Formula, Symmetry, Case, Method, Remark, Result, experimental value
tetragonal Zr4CuGa, "P4/mcc, no. 124", -, DFT (r2SCAN), -, states at the Fermi level per eV per atom of its element (Zr 4d) 1.14; states at the Fermi level per eV per atom of its element (Cu 3d) 0.14; states at the Fermi level per eV per atom of its element (Ga 4s) 0.036; states at the Fermi level per eV per atom of its element (Ga 4p) 0.34, -
orthorhombic MgCuH3, "Ama2, no. 40", -, DFT (r2SCAN), -, formation energy -0.11 eV/atom, -
Ba3YRh2O9, P-3m1, -, hybrid DFT (HSE06), -, theoretical least direct gap 0.72 eV, -
V2CuAl, P4/mmm, -, DFT (r2SCAN), -, interband ε2 (0.5 eV) 41; interband ε2 (0.75 eV) 21; interband ε2 (1 eV) 22; interband ε2 (1.25 eV) 16; interband ε2 (1.5 eV) 18; interband ε2 (2 eV) 23, -
Y2RhPd, Pmc21, -, DFT (r2SCAN), -, mean Bader basin volume (Y) 15.9 Å³; mean Bader basin volume (Rh) 27.8 Å³; mean Bader basin volume (Pd) 27.0 Å³, -
monoclinic Zn3Co2Al4O12, "C2/m, no. 12", -, r²SCAN+U, -, mean Bader charge (Zn) 1.34 e; mean Bader charge (Co) 1.50 e; mean Bader charge (Al) 2.58 e; mean Bader charge (O) -1.45 e, -
γ-Si3N4, Fd-3m, +3% biaxial strain in the (111) plane, MACE-MPA-0 (machine-learned potential), without LO-TO splitting, highest zone-center phonon frequency 881 cm-1, unstrained Si3N4 (P63/m): highest zone-centre phonon 1047 cm⁻¹ (Raman)
rhombohedral SrNi2Zn, "R3m, no. 160", -, DFT (r2SCAN), -, field gradient Vzz (Sr) -9.30 ×10²¹ V/m²; field gradient's asymmetry (Sr) 0.00; quadrupole coupling size (Sr) 68.6 MHz; highest NQR line (Sr) 11.4 MHz; field gradient Vzz (Zn) 9.32 ×10²¹ V/m²; field gradient's asymmetry (Zn) 0.00, -
tetragonal Cs2AgAuCl6, "I4/mmm, no. 139", -, r²SCAN+rVV10 shifted to the HSE06 gap, -, refractive index at long wavelengths 2.74; electronic permittivity 7.49; birefringence at long wavelengths 1.072; birefringence at 589 nm 0.709; onset of direct absorption at 1 per μm 1.13 eV; theoretical onset above band gap 0.10 eV, -
PrAlO3, Pm-3m, electrons, r²SCAN + spin-orbit coupling, -, highest power factor over relaxation time (300 K) 5.4 ×10¹⁰ W/(m K² s); highest power factor over relaxation time (600 K) 15 ×10¹⁰ W/(m K² s); highest power factor over relaxation time (900 K) 27 ×10¹⁰ W/(m K² s), -
trechmannite (AgAsS2), -, -, DFT (r2SCAN), -, electron mass (in the ab plane) 2.6 m_e; electron mass (along c) 0.93 m_e, -
monoclinic Li4CuTaO6, "C2, no. 5", -, r²SCAN shifted to the HSE06 gap, -, refractive index at 589 nm (perpendicular to the ab plane) 2.17; refractive index at 589 nm (along b) 2.35; refractive index at 589 nm (along a) 2.36, -